Task: estimate the PBEsol+DMFT result for a (100) film of Rh$_6$CoPt$_2$ (~11 Å thick, indexed on the ordered crystal's axes, outermost Rh replaced by Ru).
Answer: electronic specific heat coefficient 62.415 mJ/(mol K²)

Task: estimate the PBEsol+DMFT result for HfCr$_2$SiC$_4$ (P3m1).
Answer: electronic specific heat coefficient 9.776 mJ/(mol K²)

Task: estimate the PBEsol+DMFT result for RhCo$_6$Pt (P4/mmm).
Answer: electronic specific heat coefficient 102.80 mJ/(mol K²)

Q: What does PBEsol+DMFT give for Ni$_2$AuIn (P4/mmm)?
A: The electronic specific heat coefficient is 3.444 mJ/(mol K²).

Q: What does PBEsol+DMFT give for Hf$_2$MoN$_3$ (Immm)?
A: The electronic specific heat coefficient is 5.586 mJ/(mol K²).

Q: What does PBEsol+DMFT give for Zr$_2$MnB$_4$ (Immm)?
A: The electronic specific heat coefficient is 46.060 mJ/(mol K²).

Task: estimate the PBEsol+DMFT result for Ti$_2$PtPd (Cmmm).
Answer: electronic specific heat coefficient 14.180 mJ/(mol K²)

Task: estimate the PBEsol+DMFT result for ScCu2Co (P4/mmm) (on the lattice of ScIr2Co).
Answer: electronic specific heat coefficient 3.548 mJ/(mol K²)

Task: estimate the PBEsol+DMFT result for CdRuNi$_2$C (P4/mmm).
Answer: electronic specific heat coefficient 4.965 mJ/(mol K²)

Task: estimate the PBEsol+DMFT result for Ba$_2$SrRuO$_5$ (Immm).
Answer: electronic specific heat coefficient 56.466 mJ/(mol K²)

Q: What does PBEsol+DMFT give for ZnNi$_5$ (Cmmm) ([100] axis strained uniaxially by +1.5%)?
A: The electronic specific heat coefficient is 65.46 mJ/(mol K²).

Q: What does PBEsol+DMFT give for NiRh2 (Immm)?
A: The electronic specific heat coefficient is 16.299 mJ/(mol K²).

Task: estimate the PBEsol+DMFT result for Ni$_2$Pt (P-3m1).
Answer: electronic specific heat coefficient 42.51 mJ/(mol K²)

Task: estimate the PBEsol+DMFT result for V$_3$Te$_2$Se$_4$ (Cm) ([010] axis strained uniaxially by -2%).
Answer: electronic specific heat coefficient 18.936 mJ/(mol K²)

Task: estimate the PBEsol+DMFT result for NbTa$_2$C$_2$ (R-3m).
Answer: electronic specific heat coefficient 3.600 mJ/(mol K²)

Task: estimate the PBEsol+DMFT result for Nb (Fddd).
Answer: electronic specific heat coefficient 3.034 mJ/(mol K²)
As measured, Nb (Im-3m) has a Sommerfeld coefficient of 7.8 mJ/(mol K²) (normal state, low-temperature specific heat).

Task: estimate the PBEsol+DMFT result for Sr2NiCuP2 (P-6m2).
Answer: electronic specific heat coefficient 5.388 mJ/(mol K²)

Q: What does PBEsol+DMFT give for Mg$_2$YFe$_2$ (I4/mmm)?
A: The electronic specific heat coefficient is 130.15 mJ/(mol K²).

Task: estimate the PBEsol+DMFT result for W5Cr (C2/m).
Answer: electronic specific heat coefficient 7.920 mJ/(mol K²)

Q: What does PBEsol+DMFT give for VCrRuGa (F-43m)?
A: The electronic specific heat coefficient is 35.692 mJ/(mol K²).

Q: What does PBEsol+DMFT give for ScMn$_4$P$_2$ (P4$_2$/mnm)?
A: The electronic specific heat coefficient is 21.140 mJ/(mol K²).

Q: What does PBEsol+DMFT give for Zr2VMo2 (R-3m)?
A: The electronic specific heat coefficient is 17.085 mJ/(mol K²).

Task: estimate the PBEsol+DMFT result for NbGe2 (I4/mmm) (-1.5% biaxial strain in the (001) plane).
Answer: electronic specific heat coefficient 2.181 mJ/(mol K²)
In experiments on NbGe2 (P6222), the Sommerfeld coefficient is 7.35 mJ/(mol K²) (by heat capacity, on a single crystal).

Task: estimate the PBEsol+DMFT result for RhNi$_7$ (Fm-3m).
Answer: electronic specific heat coefficient 123.84 mJ/(mol K²)